[r²SCAN + spin-orbit coupling] As2 Cd1 K2 Yb1 (space group P-4m2, No. 115): r²SCAN energy gap with spin-orbit interaction = 0.07 eV
[r²SCAN+rVV10 shifted to the HSE06 gap] C10H6F2N4 (space group P-1): principal index of refraction at λ = 589 nm with vibration direction 34° from c = 1.52, RI at 589 nm (vibration direction 47° from a) = 2.22, index of refraction at 589 nm along a principal axis tilted 39° from b = 2.47
[HSE06] Ti2 W1 (space group I4/mmm, No. 139), (001)-plane biaxial strain: -3%: calculated bandgap = 0.0 eV
[r²SCAN + spin-orbit coupling] Ga1 Mn2 Ni3 (space group P-3m1, No. 164): MAE = -0.013 meV per magnetic atom, magnetization due to electron spin = 1.52 T
[r²SCAN+U] O8 Sr1 V3 (001) surface (space group C2/m, No. 12), half a layer of Sr termination above O: μ_loc (topmost V atoms) = 0.03 μB
[r2SCAN] Ir3 Mn1 (space group Pm-3m, No. 221): interband contribution to ε2 at 0.5 eV = 162, interband contribution to ε2 at 0.75 eV = 105, interband contribution to ε2 at 1 eV = 66, interband contribution to ε2 at 1.25 eV = 51, interband contribution to ε2 at 1.5 eV = 46, interband contribution to ε2 at 2 eV = 31
[r2SCAN] monoclinic ZrO2 (space group P21/c), Al on Zr's site next to Hf on Zr's site (remark: the host may rearrange around Al_Zr–Hf_Zr(+1)): (+/0) level relative to the valence band maximum = 0.02 eV
[r2SCAN] cubic Laves phase NbCr2: V/N = 14 Å³/atom; vs experiment: volume 14.13 Å³/atom (diffraction)